Calculated properties

Experiment gives InSb2Se4Br (C2/m) a volume of 27.35 Å³/atom (293 K, diffraction). According to rVV10, InSb2Se4Br (space group C2/m) has a volume of 28.9 Å³/atom.

At the r2SCAN+U level, AlRuVO5 (space group Cc) shows a volume of 9.9 Å³/atom.

At the r2SCAN+U+rVV10 level, CuCoO(AsO4) (space group P-1) shows a volume of 10.7 Å³/atom.

In the lab, Li3VF6 (C2/c) shows a volume of 10.46 Å³/atom (diffraction). At the r2SCAN+U level, alpha-Li3VF6 shows a volume of 10.0 Å³/atom.